- Sc2SbAsO6 (space group R3m), +1.6% biaxial strain in the (10-10) plane: GLLB-SC calculated direct band gap 6.443 eV
- rhombohedral KMg$_4$Sb$_3$ (potassium magnesium antimonide) (space group R$\bar{3}$m, No. 166): DFT (PBEsol) calculated direct band gap 0.711 eV
- monoclinic Au$_2$CdSiS$_3$Se (space group Cm, No. 8): GW (G0W0 from HSE06) calculated direct band gap 1.978 eV, 50th-percentile optical transition energy 5.972 eV
- trigonal Ca$_2$ZnO$_3$ (calcium zinc oxide) (space group P$\bar{3}$m1, No. 164): DD-PBE0 calculated direct band gap 5.473 eV
- 4H-ZnS (space group P63mc), +2.4% uniaxial strain along [11-20]: AM05 calculated direct band gap 2.118 eV; vs measured: unstrained ZnS (4H, P63mc): band gap 3.85 eV
- monoclinic CaGa$_4$O$_7$ (calcium gallium oxide) (space group C2/c, No. 15), [100] axis strained uniaxially by +2.4%: DFT (PBEsol) calculated direct band gap 2.688 eV
- CsZnAs (space group C2/m): hybrid DFT (HSE06) calculated direct band gap 1.701 eV
- triclinic OsSi$_4$As$_4$ (space group P1, No. 1): PBE0+SOC calculated direct band gap 2.860 eV
- cubic BAs (space group F$\bar{4}$3m, No. 216), shear strain of +5.4% between the [110] and [001] directions: DFT (r2SCAN) calculated direct band gap 2.680 eV; vs measured: unstrained BAs (F-43m): smallest direct gap 4.12 eV (298 K, ellipsometry)
- tetragonal ordered AlP$_{0.2}$Sb$_{0.8}$ (space group I$\bar{4}$, No. 82), +2.4% (001) biaxial strain, out-of-plane dimension fixed: DD-PBE0 calculated direct band gap 1.700 eV
- cubic ScNiSb (scandium nickel antimonide) (space group F$\bar{4}$3m, No. 216), constrained to the LuNiSb lattice: DFT (PBEsol) calculated direct band gap 1.176 eV
- cubic Ca$_4$Po$_3$Te (space group Pm$\bar{3}$m, No. 221), +2.4% (001) biaxial strain: LDA (VWN) calculated direct band gap 1.415 eV
- Bi2GeO5 (space group Cmc21), +1.5% biaxial strain in the (100) plane, other dimensions held: hybrid DFT (HSE06) calculated direct band gap 3.768 eV; vs measured: Bi2GeO5 (orthorhombic, Cmc21): optical gap 3.35 eV (powder, nanostructure, from absorption edge near 370 nm, nanosheet microflowers, UV-vis diffuse reflectance)
- monoclinic AuCl$_3$ (gold chloride) (space group P2$_1$/c, No. 14), [100] axis strained uniaxially by -1%: HSEsol calculated direct band gap 2.635 eV
- rhombohedral K$_4$BeP$_2$ (potassium beryllium phosphide) (space group R$\bar{3}$m, No. 166): DD-RSH-CAM calculated direct band gap 2.598 eV
- (001)-oriented B-Ta$_2$O$_5$ surface (space group C2/c, No. 15), t$_{film}$ = 13.4 Å: DFT (r2SCAN) calculated direct band gap 3.172 eV; vs measured: bulk Ta2O5 (Amm2): band gap 4.0 eV (powder, diffuse reflectance)